Computed values

We ran PET-OMat-S (machine-learned potential) on Fe₃Co₄Ge₂ [P3̄m1] and found that its Hill shear modulus is 73.86 GPa, its modulus of elasticity (Hill average) is 193.5 GPa, its C11 is 303.6 GPa, its C12 is 122.8 GPa, its C13 is 91.60 GPa and its C33 is 307.5 GPa.
When KBa₃Ga₅Se₁₀Cl₂ [P1] is calculated with an estimate of Ce³⁺'s light (r²SCAN+U ΔSCF and a learned potential's force constants, scaled to measurement), the estimated Ce³⁺ 5d–4f photoluminescence (PL) energy is 2.85 eV.
When P63/mmc MoTe2(0001) on Fd-3m C(100) is calculated with r²SCAN+rVV10, the minimum distance across the interface d_min is 2.33 Å.
We ran r²SCAN on HfN [P6₃/mmc] and found that its Vzz at the N nucleus is -0.66 ×10²¹ V/m², its (Vxx − Vyy)/Vzz at the N site is 0.00, its N NQCC (absolute value) is 0.328 MHz and its N NQR frequency ν_NQR (highest line) is 0.246 MHz.